Computed values

[DFT-r2SCAN] MgPdAuIn in F-43m: σ_abs/V for a small spherical nanoparticle in water at λ = 400–700 nm = 23 μm²/μm³, σ_abs/V for a small spherical nanoparticle in water at λ = 700–1350 nm = 1.9 μm²/μm³
[DFT-r2SCAN] orthorhombic K₃PdHS₂O₆Cl₂ in No. 36: electron density-of-states effective mass = 1.7 mₑ, effective DOS N_c (T = 300 K) = 5.4e+19 per cm³, spacing of the two lowest CBs = 0.21 eV, effective mass of a hole (m*_h) = 17 mₑ, hole density-of-states effective mass = 12 mₑ, N_V (300 K) = 1.1e+21 per cm³
[r2SCAN with HSE06 band edges] triclinic Ag₆Mo₁₀O₃₃ in No. 2, Ag-site Sr, chemical potentials from equilibrium with the compound's decomposition products, position 2i, (x, y, z) = (0.16, 0.48, 0.21) (remark: further charges may be stable): formation energy at the VBM for charge state +1 = -1.50 eV, formation energy at the VBM for charge state 0 = 0.92 eV
[DFT-HSE06] orthorhombic Sr₄Fe₄O₁₁ in No. 65: maximum absolute local magnetic moment on Fe (atomic-sphere integration) = 3.90 μB, maximum absolute local magnetic moment on O (atomic-sphere integration) = 0.13 μB; vs measured: ordered moment = 3.55 μB (for Fe, the largest, as the other Fe site stays paramagnetic)
[DFT-r2SCAN] cubic Cs₂MnFe(CN)₆ in No. 225: carbon 2p occupation number per atom = 2.5, centroid of the occupied C 2p PDOS (E_VBM = 0) = -4.78 eV, nitrogen 2p occupation number per atom = 3.8, centroid of the occupied N 2p PDOS (E_VBM = 0) = -4.58 eV
[r2SCAN+rVV10] monoclinic In₂SiTe₅ in No. 5: incompressibility = 21 GPa
[r2SCAN+U] monoclinic CsCrTiF₆ in No. 5: opposite-spin valence band edge below the VBM = 5.08 eV, energy of the other spin channel's band edge above the conduction band minimum = 0.70 eV
[PBEsol0] Cs2MoOF5 in I4mm, -3.6% biaxial strain in the (001) plane, other dimensions held: lowest zone-center optical phonon frequency (negative if imaginary) = 63.89 cm-1
[r2SCAN+rVV10] AgBiTe2 in R-3m: σ_abs/V for a small spherical nanoparticle in water at λ = 400–700 nm = 5.3 μm²/μm³, σ_abs/V for a small spherical nanoparticle in water at λ = 700–1350 nm = 0.35 μm²/μm³
[HSE06+BSE] tetragonal MgO in No. 136, under uniaxial strain of -1.5% in the [110] direction, other dimensions fixed: refractive index at 589 nm including excitonic effects = 1.813; vs measured: unstrained MgO (Fm-3m): refractive index = 1.736 (mean index)
[DFT-r2SCAN] hexagonal ScPt₃Al₂ in No. 194, neutral Pt on the Sc site, periodic cell with 48 atoms: electronic density of states near the Fermi level (within about 0.4 eV) = 0.290 states/eV per atom
[r2SCAN+D3(BJ)] rhombohedral LiIrS₂ in No. 166: enthalpy of formation = -0.91 eV atom⁻¹
[DFT-r2SCAN] triclinic LiH₂C₅O₄ in No. 2, T = 300 K: median group velocity v_g of the heat carriers in the direction of maximum thermal conductivity = 2.1 km s⁻¹
[r2SCAN+rVV10 shifted to the HSE06 gap] monoclinic Tl₃BiPu₂S₆ in No. 12: computed absorption edge offset above E_g = 0.08 eV, photon energy at which the direct absorption coefficient reaches 10 μm⁻¹ = 3.15 eV, direct absorption coefficient at 589 nm = 3.0 per μm, η_max of an ideal 0.5 μm thick solar cell (direct transitions only) = 23.3 %
[DFT-r2SCAN] orthorhombic CsHf₃Bi₄Sb in No. 47: cell volume per atom = 34.2 Å3/atom
[DFT-r2SCAN] monoclinic CoFe₂Se₄ in No. 12, dilute Ga solute (remark: it replaces Fe): solution energy at the solubility limit = 0.80 eV, solute relaxation volume = 6.9 Å³ per solute atom